PET-OMAD-S (machine-learned potential) gives ThCr2Si2-type BaRu2As2 a softest optical mode frequency at q = 0 (negative if unstable) of 82.07 cm-1, an average linear CTE at 300 K of 10.86 ppm/°C, a mean Gruneisen parameter ⟨γ⟩ (300 K) of 1.248, a Cp (300 K) of 118.45 J/(mol K) and an entropy S at T = 298.15 K of 175.95 J/(mol K). Measurements on it find a heat capacity of 120 J/(mol K) (polycrystal, 295 K, PPMS calorimetry).
PBEsol predicts that ScGe2TaO6 (Amm2) has a softest optical mode frequency at q = 0 (negative if unstable) of 80.95 cm-1, an average high-frequency dielectric constant of 5.400, an average linear CTE at 300 K of 2.933 ppm/°C, a mean Gruneisen parameter ⟨γ⟩ (300 K) of 0.373, a Cp (300 K) of 198.9 J/(mol K) and an entropy S at T = 298.15 K of 227.1 J/(mol K).